{"formula": "RhAl5", "sg": "I4/mcm", "xc": "r²SCAN", "states at the Fermi level per eV per atom of its element (Rh 4d)": 0.15, "states at the Fermi level per eV per atom of its element (Al 3p)": 0.21}
{"formula": "MnSbTe", "sg": "P21/c", "xc": "r²SCAN+rVV10", "states at the Fermi level per eV per atom of its element (Mn 3d)": 0.15, "states at the Fermi level per eV per atom of its element (Sb 5s)": 0.015, "states at the Fermi level per eV per atom of its element (Sb 5p)": 0.36, "states at the Fermi level per eV per atom of its element (Te 5s)": 0.012, "states at the Fermi level per eV per atom of its element (Te 5p)": 0.17}
{"formula": "CaBi2O4 (calcium bismuth oxide)", "sg": "Fd-3m", "xc": "r²SCAN", "energy of formation [eV/atom]": -1.72}
{"formula": "CaPt2AuB (calcium platinum gold boride)", "sg": "P4/nmm", "xc": "r²SCAN", "shear modulus [GPa]": 53, "Young's modulus [GPa]": 143}
{"formula": "PtRhF6 (platinum rhodium fluoride)", "sg": "C2", "xc": "r²SCAN", "energy above hull [meV/atom]": 37, "cohesive energy [eV/atom]": 3.59, "density [g/cm³]": 7.01, "formation energy with spin-orbit coupling [eV/atom]": -1.555}
{"formula": "FeFrO8S2", "sg": "P-3", "xc": "r²SCAN+U", "energy of formation [eV/atom]": -1.78}
{"formula": "orthorhombic perovskite BaO3Ti", "case": "Ti 2p3/2", "xc": "HSE", "binding energy from the valence band top [eV]": 455.36}
{"formula": "CdIn4P4Se", "sg": "R3m", "xc": "r²SCAN", "hole mass (harmonic mean over directions) [m_e]": 0.190}
{"formula": "Zn2TaN3 (zinc tantalum nitride)", "sg": "Cmc21", "case": "point defect Fe_{Zn}", "xc": "HSE", "transition level above valence band (+1/0) [eV]": 1.81, "transition level below conduction band (+1/0) [eV]": 1.68, "transition level above valence band (0/-1) [eV]": 3.29, "transition level below conduction band (0/-1) [eV]": 0.20}
{"formula": "Pd3Se4 (palladium selenide)", "sg": "C2/m", "xc": "rVV10", "density of states within about 0.4 eV of the Fermi level [states/eV per atom]": 0.466}
{"formula": "O2Ti-II", "measured": "O2Ti (P42/mnm): volume 10.38 Å³/atom (diffraction)", "xc": "vdW-DF-cx", "volume [Å³/atom]": 10.2}
{"formula": "RbMgTlF4 (rubidium magnesium thallium fluoride)", "sg": "I4mm", "case": "(001) plane strained biaxially by +2.4%, remaining dimensions unchanged", "xc": "LDA", "energy relative to the unstrained cell [meV/atom]": 6.248, "mean in-plane stress, positive in tension [GPa]": 3.097}